Computed values

When Rb$_{3}$Ag$_{3}$MgBr$_{8}$ (R$\bar{3}$m) is calculated with r²SCAN+rVV10, the electron band mass is 0.33 m_e.
When CaV$_{2}$O$_{4}$ (P1) is calculated with r²SCAN+U, the magnetic moment per atom is 0.0 Bohr magnetons per atom.
When Ca$_{2}$MgPd$_{4}$Ge$_{3}$ (P$\bar{4}$m2) is calculated with DFT-r2SCAN, the computed band-gap energy is 0.0 eV.
Experiment gives La4Os6O19 (I23) a volume of 12.78 Å³/atom (diffraction). We ran DFT-r2SCAN on La$_{4}$Os$_{6}$O$_{19}$ (I23) and found that its V/N is 13 A^3/atom.
We ran r²SCAN+rVV10 with HSE06 band edges on Mg$_{Cu}$ in AgCuGa$_{2}$Te$_{2}$Se$_{2}$ (C2) and found that its E(1+/0) - E$_{VBM}$ is 1.18 eV and its E$_{CBM}$ - E(1+/0) is 0.01 eV.
We ran PET-OMat-S+D3(BJ) (machine-learned potential) on Mo$_{2}$Se$_{3}$Te (C2/m) (remark: without LO-TO splitting) and found that its highest Γ-point phonon frequency is 335 cm^-1.
When Pt$_{Zr}$ in a-Zr$_{0.3333}$O$_{0.6667}$ (mean over sites) is calculated with DFT-HSE06 (remark: this method missed its lab check; a learned potential made the glass), the +1 → 0 charge transition level above the valence band top, atoms fixed in the relaxed structure of charge state +1 is 1.98 eV, the E$_{CBM}$ − ε$_{vert}$(+1→0) is 3.23 eV, the 0 → +1 charge transition level above the valence band top, atoms fixed in the relaxed structure of charge state 0 is 0.16 eV, the E$_{CBM}$ − ε$_{vert}$(0→+1) is 5.06 eV, the 0 → -1 charge transition level above the valence band top, atoms fixed in the relaxed structure of charge state 0 is 4.59 eV and the E$_{CBM}$ − ε$_{vert}$(0→-1) is 0.62 eV.
When AlBS$_{3}$ (Cmc2$_{1}$) (at 600 K) is calculated with r²SCAN+rVV10, the grain-interior phonon thermal conductivity parallel to a at 100 nm grain size is 9.9 W m⁻¹ K⁻¹, the b-axis lattice thermal conductivity of a single 100 nm grain is 0.60 W m⁻¹ K⁻¹ and the lattice thermal conductivity along the c axis within a single 100 nm grain is 7.4 W m⁻¹ K⁻¹.
We ran DFT-r2SCAN on Ti2Nb2Ir (I4/mmm) and found that its K$_{0}$ is 182 GPa.
When YMo(BO$_{3}$)$_{2}$ (R$\bar{3}$) is calculated with DFT-r2SCAN, the magnetic moment per atom is 0.0 Bohr magnetons per atom.
We ran r²SCAN+rVV10 on Tl$_{2}$CdGeO$_{4}$ (Pmn2$_{1}$) and found that its m$_{e}$* along a is 0.32 m_e, its electron mass parallel to the c-axis is 0.63 m_e and its m$_{e}$* along b is 0.72 m_e.
When the Cl$_{O}$-V$_{Al}$ complex in alpha-aluminum oxide is calculated with DFT-HSE06 (remark: Cl_O–v_Al can rearrange into a lower defect; shallow levels aren't counted), the lower limit of the stable charge-state range is -2 e.
When F on S's site in Cd5SeS4 (R3m) (site 3a at 0 0 0.25, in the growth that favours it most) is calculated with r²SCAN+rVV10 with HSE06 band edges (remark: further charges may be stable), the formation energy at the VBM for charge state +1 is -0.23 eV and the formation energy at the VBM for charge state -1 is 3.08 eV.
As measured, Mg2SiO4 (forsterite, Pnma) has a static permittivity of 6.2 (at 1 MHz). When Mg$_{2}$SiO$_{4}$ (magnesium orthosilicate) (Cmc2$_{1}$) is calculated with DFT-r2SCAN, the static dielectric constant is 15.
When CaIrBO$_{5}$ (P$\bar{1}$) is calculated with DFT-r2SCAN, the crystal density is 6.45 g/cc.
We ran r²SCAN with HSE06's shift on amorphous Sb23Ge6In6Te65 (remark: a learned potential made the glass; this method failed a lab check: Tauc gap, between like materials) and found that its computed Tauc gap is 0.695 eV.